Computed values

According to HSE06 hybrid DFT, CuIrNi2 [No. 123] has a calculated VBM–CBM gap of 0.00 eV.
According to r2SCAN meta-GGA, Ga2PtTi [No. 63] has a calculated VBM–CBM gap of 0.00 eV.
At the HSE06 hybrid DFT level, TiYCe2N5 [No. 36] shows a calculated VBM–CBM gap of 2.26 eV.
At the TASK level, Sb2Se2Te [No. 160] (+1.5% shear, axes [11-20] and [1-100]) shows a calculated VBM–CBM gap of 0.73 eV.
At the HISS level, Rh2NiAl3 [P4/mmm] shows a calculated VBM–CBM gap of 0.00 eV.
According to HSE06 hybrid DFT, VRb3O3S [No. 161] has a calculated VBM–CBM gap of 4.53 eV.
At the HSE06 hybrid DFT level, Mn2TbBaO5 [No. 129] (remark: 4f levels left out) shows a calculated VBM–CBM gap of 0.83 eV.
According to HSE06 hybrid DFT, Bi2O2Se [I4/mmm] has a calculated VBM–CBM gap of 1.15 eV.
At the B3LYP level, Be3Cd3S2Se4 [No. 156] shows a calculated VBM–CBM gap of 2.35 eV.
According to HSE06 hybrid DFT, Ga2Si2O7 [No. 14] has a calculated VBM–CBM gap of 5.83 eV.
At the TASK level, Ga2Se3 [No. 62] (keeping the Sb2Se3 lattice) shows a calculated VBM–CBM gap of 1.58 eV. In the lab, unstrained Ga2Se3 (β, Cc) shows a band gap of 1.98 eV (300 K, electrical).
According to HSE06 hybrid DFT, Al2CaBa2As4 [No. 12] has a calculated VBM–CBM gap of 0.84 eV.
At the DD-r2SCANH level, TaLi3O4 [No. 31] (at a pressure of 7.5 GPa) shows a calculated VBM–CBM gap of 6.86 eV. In experiments on TaLi3O4 (alloy, Fm-3m) at ambient pressure, the band gap is 4.65 eV.
At the HSE06 hybrid DFT level, CoMoO4Cl [P4/nmm] shows a calculated VBM–CBM gap of 2.84 eV.
At the r2SCAN meta-GGA level, tetragonal BaPbO3 [I4/mcm] (+2% biaxial strain in the (100) plane) shows a calculated VBM–CBM gap of 0.22 eV.
At the HISS+SOC level, WTaS3Se [No. 156] shows a calculated VBM–CBM gap of 0.00 eV.
At the r2SCAN+rVV10 level, Mn3Al2SiO10(OH)2 [Pm] shows a calculated VBM–CBM gap of 1.64 eV.
At the HSE06 hybrid DFT level, K3VO(CO3)(O2)2 [Cm] shows a calculated VBM–CBM gap of 4.18 eV.
At the N12-SX level, Pb4SnS5 [C2/m] shows a calculated VBM–CBM gap of 0.78 eV. In experiments on Pb0.8Sn0.2S (alloy, Pnma), the band gap is 1.22 eV (295 K, diffuse reflectance).
At the r2SCAN meta-GGA level, SnAg3P7 [No. 11] shows a calculated VBM–CBM gap of 0.71 eV.
At the HSE06 hybrid DFT level, Mn5P6O22 [No. 14] shows a calculated VBM–CBM gap of 0.00 eV.
At the HSE06 hybrid DFT level, 2H-NiBaO3 (+0.75% isotropic strain within the (10-10) plane) shows a calculated VBM–CBM gap of 3.16 eV.
According to r2SCAN meta-GGA, Zn2CdMgP4 [No. 4] has a calculated VBM–CBM gap of 1.04 eV.
At the HSE06 hybrid DFT level, CuTeSe4 [No. 13] shows a calculated VBM–CBM gap of 0.00 eV.